{"formula": "amorphous Ge23Si18Sb18Se41", "xc": "r²SCAN+rVV10", "remark": "a learned potential made the glass", "vibrational entropy at 300 K [k_B per atom]": 4.50, "zero-point energy [meV/atom]": 32.4}
{"formula": "Fe2Pd3Rh", "sg": "Cmmm", "xc": "r2SCAN meta-GGA", "energy above hull [meV/atom]": 65, "cohesive energy [eV/atom]": 4.63, "states at Fermi level [per eV per atom]": 0.51, "unenhanced Sommerfeld coefficient [mJ/(mol K²)]": 7.14, "density [g/cm³]": 10.49}
{"formula": "In2Mg3Sc3", "sg": "Pm", "xc": "r2SCAN meta-GGA", "energy above hull [meV/atom]": 25, "cohesive energy [eV/atom]": 3.06, "states at Fermi level [per eV per atom]": 0.61, "unenhanced Sommerfeld coefficient [mJ/(mol K²)]": 11.52, "density [g/cm³]": 4.08}
{"formula": "S4SnSr2", "sg": "Ama2", "xc": "r²SCAN+rVV10", "vibrational entropy (50 K) [J/(mol K)]": 33.6, "vibrational entropy (100 K) [J/(mol K)]": 89.6, "vibrational entropy (200 K) [J/(mol K)]": 179.9, "vibrational entropy (298 K) [J/(mol K)]": 242.2, "vibrational entropy (600 K) [J/(mol K)]": 359.1, "vibrational entropy (1000 K) [J/(mol K)]": 447.3}
{"formula": "CsPTc", "sg": "P4/nmm", "xc": "r²SCAN+rVV10", "energy above hull [meV/atom]": 14, "cohesive energy [eV/atom]": 4.13, "states at Fermi level [per eV per atom]": 0.81, "unenhanced Sommerfeld coefficient [mJ/(mol K²)]": 5.76, "density [g/cm³]": 4.32}
{"formula": "N5Zr4", "sg": "I4/m", "xc": "r2SCAN meta-GGA", "energy above hull [meV/atom]": 56, "cohesive energy [eV/atom]": 6.98, "states at Fermi level [per eV per atom]": 0.19, "unenhanced Sommerfeld coefficient [mJ/(mol K²)]": 4.05, "density [g/cm³]": 6.15}
{"formula": "Te2Zr", "sg": "P21/m", "xc": "DFT (PBEsol)", "lowest optical phonon at the zone centre (negative if imaginary) [cm⁻¹]": 57.35, "mean linear thermal expansion coefficient at 300 K [10⁻⁶/K]": 9.611, "mean Grüneisen parameter at 300 K": 1.028, "heat capacity at constant pressure at 300 K [J/(mol K)]": 73.62, "entropy at 298.15 K [J/(mol K)]": 125.31, "observed": "Te2Zr (P-3m1): heat capacity 74.1 J/(mol K) (298.15 K, low-temperature calorimetry), standard entropy 124.2 J/(mol K) (298.15 K, low-temperature calorimetry)"}
{"formula": "Au3Ni4", "sg": "I4/mmm", "case": "(100) face, film 4.1 angstroms in thickness", "xc": "PBEsol+DMFT", "electronic heat capacity coefficient γ [mJ/(mol K²)]": 148.05}